DFT results

crystal	symmetry	case	method	remark	V/N [Å³ per atom]	expt.
B12CuLa4Mn3Si4	C222, no. 21	-	DFT (r2SCAN)	-	13.5	-
Ga4MnS8Zn	C2, no. 5	-	DFT (r2SCAN)	-	21.4	-
layered LCO	-	-	DFT (PBEsol)	-	7.9	volume 8.06 Å³/atom (diffraction)
SrLaAg2	Fm-3m	-	DFT (r2SCAN)	-	28.2	-
Cu2S4V	P-42m, no. 111	+0.8% biaxial strain in the (001) plane	DFT (LDA)	-	19.2	-
hexagonal FeGe	P6/mmm	-	DFT (r2SCAN)	-	14.7	FeGe (P213): volume 12.89 Å³/atom (diffraction)
AuGaZr	F-43m, no. 216	+1.5% uniaxial strain along [001]	SevenNet-l3i5 (machine-learned potential)	-	21.3	-
InScTe3	Cmc2_1, no. 36	-	vdW-DF-cx	-	31.9	-
LiO6PuSr2	P2_1/c, no. 14	-	DFT (r2SCAN)	-	13.5	-
AlCaGa2Zn	I-4m2, no. 119	+3% biaxial strain in the (001) plane	DFT (PBEsol)	-	19.6	-
NiSiW2	P4/mmm, no. 123	-	DFT (PBEsol)	-	13.6	-
CoMo4Nb5	P4/mmm, no. 123	-	DFT (PBEsol)	-	15.8	-
CoInPt6	P4/mmm, no. 123	-1% biaxial strain in the (001) plane	DFT (PBEsol)	not the ground state	14.9	-
CHf4N4Nb	R3m, no. 160	-	MACE-MPA-0 (machine-learned potential)	-	11.7	-
LuN2W	Pnma, no. 62	-	r²SCAN+rVV10	-	11.4	-
Cd2Hg4S3Se3	P1, no. 1	+1% biaxial strain in the (010) plane	DFT (PBEsol)	-	27.2	-